1. NaSn2SbBr8 (P2/m): r²SCAN+rVV10 ΔE(VB1–VB2) 0.79 eV
2. Cu2MoO4 (Fd-3m), holes: HSE06+SOC Seebeck coefficient (1e+18 cm⁻³ doping, 600 K) 851 μV/K, Seebeck coefficient (1e+19 cm⁻³ doping, 600 K) 653 μV/K, Seebeck coefficient (1e+20 cm⁻³ doping, 600 K) 455 μV/K, Seebeck coefficient (1e+21 cm⁻³ doping, 600 K) 264 μV/K
3. Ba3AgTa2O9 (C2/m): DFT-r2SCAN per-atom electron population of the occupied Ag(4d) states 9.4, occupied Ag 4d band centre relative to the VBM -3.22 eV, per-atom electron population of the occupied Ba(5p) states 5.9, occupied Ba 5p band centre relative to the VBM -11.33 eV, per-atom electron population of the occupied Ta(5d) states 2.4, occupied Ta 5d band centre relative to the VBM -4.10 eV
4. wurtz-stannite Cu2CdSiSe4, hole-type charge carriers: HSE06+SOC highest power factor normalised by the relaxation time at room temperature 7.0 ×10¹⁰ W/(m K² s), highest power factor normalised by the relaxation time at 600 K 24 ×10¹⁰ W/(m K² s), highest power factor normalised by the relaxation time at 900 K 41 ×10¹⁰ W/(m K² s)
5. Ga3AlAs2Sb2 (R3m), +1% uniaxial strain along [1-100]: DFT-PBEsol lowest optical phonon frequency at Γ (imaginary shown as negative) 38.18 cm⁻¹
6. BaCa2Ag2Sn2 (R-3m): DFT-HSE06 calculated band gap in the presence of spin-orbit coupling 0.00 eV
7. amorphous Si26.7B14.4O26.5N32.4: r²SCAN+rVV10 (remark: a learned potential made the glass) harmonic lattice specific heat CV at 100 K 0.207 J g⁻¹ K⁻¹, harmonic lattice specific heat CV at 150 K 0.361 J g⁻¹ K⁻¹, harmonic lattice specific heat CV at 200 K 0.504 J g⁻¹ K⁻¹, harmonic lattice specific heat CV at 250 K 0.632 J g⁻¹ K⁻¹, harmonic lattice specific heat CV at room temperature 0.743 J g⁻¹ K⁻¹, harmonic lattice specific heat CV at 400 K 0.916 J g⁻¹ K⁻¹
8. zinc-blende SiC, +0.5% biaxial strain in the (110) plane: DFT-PBEsol volume per atom 10.4 Å³ per atom [lab value: unstrained SiC (F-43m): volume 10.35 Å³/atom (diffraction)]